DFT results

formula	symmetry	case	theory	remark	result	observed
GaTeBr3Cl4	No. 8	-	r2SCAN+D4	-	net moment 0.00 μB per atom	-
YZrB4	No. 47	-	PBEsol	-	volume 10.9 Å³ per atom	-
rhombohedral LaWN3	-	temperature: 300, grain: 50	r²SCAN	-	lattice thermal conductivity in its best direction at 300 K by the Boltzmann equation in r2SCAN 7.85 W/(m K); lattice thermal conductivity in its worst direction at 300 K by the Boltzmann equation in r2SCAN 6.89 W/(m K); ratio of the best direction's lattice thermal conductivity to the worst's at 300 K by the Boltzmann equation in r2SCAN 1.14; mean lattice thermal conductivity with one isotope of each element at 300 K by the Boltzmann equation in r2SCAN 7.54 W/(m K); mean width of the phonons, as a share of their frequency, at 300 K by the Boltzmann equation in r2SCAN 1.9 %; share of the lattice thermal conductivity that is tunnelling between modes at 300 K by the Boltzmann equation in r2SCAN 7 %	-
KScO2	R-3m	-	HSE06	-	calculated smallest direct gap 5.904 eV	-
MgZnO2	Ama2	Ga substituting for Zn (site 1 of 2), 1 in 8	PBE	-	lattice constant a 6.585 Å; lattice constant b 7.910 Å; lattice constant c 7.942 Å; mean distance from the doped site to its 4 nearest neighbours 1.914 Å; change in volume per atom 0.798 %	-
RuIr2NiAl4	No. 166	-	PBEsol	doubtful	density of states within about 0.4 eV of the Fermi level 0.377 states/eV per atom	-
Zr2SbP	No. 194	-	r²SCAN	-	net moment 0.00 μB per atom	-
HoCrO4	I41/amd	-	PBE	-	density 5.85 g/cm³; energy above competing phases -44 meV/atom; states at Fermi level 0.74 per eV per atom	-
6H-SiC	-	-	GLLB-SC	-	calculated smallest direct gap 4.443 eV	SiC (3C, F-43m): smallest direct gap = 6.0 eV (298 K)
B3 AlP	-	+1.2% [110]/[001] shear strain	GFN1-xTB (tight binding)	-	energy relative to the unstrained cell 0.465 meV/atom; shear stress 0.578 GPa	-
Pd8Pt11Zn5	P4/mmm	-	PBEsol	-	net moment 0.00 μB per atom	-
Tc4Fe2GeSi	No. 166	-	PBE	-	largest atomic moment 2.35 μB; magnetisation 0.00 T; size of the spin polarisation at Fermi level 0.0 %; lead of parallel spins over the best other order -19 meV per magnetic atom	-
W2SSe3	No. 12	atomically thin sheet, 2 ML	LDA	-	cleavage energy 0.29 J/m²	-
zinc-blende ZnTe	-	+2% uniaxial strain parallel to [111]	PBEsol on HSE06 bands + SOC	-	electron mobility at 300 K (mean over directions) 1383 cm²/(V s); electron mobility at 300 K (along the stress) 1438 cm²/(V s); electron mobility at 300 K (across the stress, on average) 1355 cm²/(V s); hole mobility at 300 K (mean over directions) 234.1 cm²/(V s); hole mobility at 300 K (along the stress) 102.0 cm²/(V s); hole mobility at 300 K (across the stress, on average) 300.1 cm²/(V s)	unstrained ZnTe (F-43m): hole mobility = 100 cm²/(V s) (298 K); unstrained ZnTe (zincblende, F-43m): electron mobility = 340 cm²/(V s) (300 K, intrinsic)
Cs6S3Br7	No. 3	-	r2SCAN+rVV10	-	density 4.15 g/cm³; energy above competing phases 27 meV/atom; cohesive energy 3.04 eV/atom	-
Cu2S	No. 2	-	r²SCAN	-	volume 16.2 Å³ per atom	Cu2S (P43212): volume = 15.02 Å³/atom (diffraction)